DFT results

hybrid DFT (HSE06) predicts that PdC10N2H10Cl6 (space group P-1, #2) has a theoretical least direct gap of 3.48 eV and a theoretical band gap with spin-orbit coupling of 3.36 eV.
HSE06+D3 predicts that BiScTe3 (space group R3m) has a theoretical least direct gap of 1.19 eV, a density of 7.08 g/cm³ and an energy above competing phases of 22 meV/atom.
hybrid DFT (HSE06) gives Ag5MgSbO6 (space group P-31c) a theoretical least direct gap of 1.13 eV, a theoretical band gap with spin-orbit coupling of 1.12 eV and a theoretical least direct gap with spin-orbit coupling of 1.12 eV.
hybrid DFT (HSE06) predicts that Na2Ga3Sb3 (space group Pnma) has a theoretical least direct gap of 0.88 eV, a theoretical band gap with spin-orbit coupling of 0.77 eV and a theoretical least direct gap with spin-orbit coupling of 0.80 eV.
hybrid DFT (HSE06) gives LaCuSnS3 (space group Pnma, #62) a theoretical least direct gap of 1.71 eV, a theoretical band gap with spin-orbit coupling of 1.68 eV and a theoretical least direct gap with spin-orbit coupling of 1.68 eV.
HSE06+D3 predicts that SnONH (space group P21/m, #11) has a theoretical least direct gap of 3.40 eV, a density of 5.62 g/cm³ and an energy above competing phases of 58 meV/atom.
DFT (r2SCAN) gives GaPSeS3 (space group P1, #1) a theoretical least direct gap of 2.78 eV.
hybrid DFT (HSE06) predicts that SrB4O7 (space group Pmn21) has a theoretical least direct gap of 9.59 eV and a theoretical band gap with spin-orbit coupling of 9.22 eV. When it is measured, the optical gap is 10.33 eV (orthorhombic Pmn21, optical absorption edge).
hybrid DFT (HSE06) gives SrTa2S6 (space group C2/m) a theoretical least direct gap of 2.18 eV, a theoretical band gap with spin-orbit coupling of 1.98 eV and a theoretical least direct gap with spin-orbit coupling of 2.17 eV.
DFT (r2SCAN) predicts that HfGeO4 (space group Cmmm, #65) has a theoretical least direct gap of 2.26 eV.
hybrid DFT (HSE06) gives TlI (space group Cmcm, #63) a theoretical least direct gap of 2.62 eV, a theoretical band gap with spin-orbit coupling of 2.15 eV and a theoretical least direct gap with spin-orbit coupling of 2.28 eV. Experimentally, it has a band gap of 2.8 eV.
hybrid DFT (HSE06) predicts that Rb4Pd2PoSe2S (space group Pmm2, #25) has a theoretical least direct gap of 1.76 eV.